K₂TbScTe₄ (space group P2/m); r2SCAN+rVV10 shifted to the HSE06 gap (remark: 4f levels left out); theoretical blueshift of the absorption onset from the bandgap 0.62 eV; direct absorption edge (α = 10 μm⁻¹) 2.52 eV; linear absorption coefficient (direct transitions, 589 nm) 0.32 per μm; ideal solar cell efficiency for a 0.5 μm thick absorber with direct absorption only 13.7 %
Mg3MnTe4 (space group P-4m2); r2SCAN+rVV10; ratio of bulk to shear moduli (K/G) 3.08; longitudinal acoustic velocity 3.74 km s⁻¹; transverse elastic wave velocity v_t 1.78 km s⁻¹; average sound velocity 2.00 km s⁻¹; Debye temp. 186 K; κ_min 0.40 W/m·K
MgAlBF₈ (space group Cm); rVV10; volume 12.9 Å³ per atom
Ca2IrPt3Sn4 (space group P-4m2); r²SCAN; Ca-3d N(E_F) per eV per Ca atom 0.29; Ir-5d N(E_F) per eV per Ir atom 0.49; Pt-5d N(E_F) per eV per Pt atom 0.22; Sn-5s N(E_F) per eV per Sn atom 0.034; Sn-5p N(E_F) per eV per Sn atom 0.34
YRhGa₄Al (space group P4/mmm); r²SCAN; formation enthalpy -0.60 eV/atom
Sn₄Sb₃Se (space group Cmmm); r2SCAN+rVV10; Im ε_inter at ħω = 0.5 eV 104; Im ε_inter at ħω = 0.75 eV 72; Im ε_inter at ħω = 1 eV 33; Im ε_inter at ħω = 1.25 eV 43; Im ε_inter at ħω = 1.5 eV 52; Im ε_inter at ħω = 2 eV 30
diamond (C); r²SCAN; frequency-pressure slope of the highest phonon mode 2.9 cm-1/GPa; Grüneisen constant of the highest-frequency vibration 0.98; min. Grüneisen γ (modes ≥ 50 cm-1) 0.98; elastic bulk modulus 451 GPa; vs experimental value: bulk modulus 443 GPa (diamond)
La₂NTeF (space group I4̄m2); r²SCAN; mean La Bader volume 21.0 Å^3; mean N Bader volume 17.0 Å^3; mean Te Bader volume 43.7 Å^3; mean F Bader volume 11.6 Å^3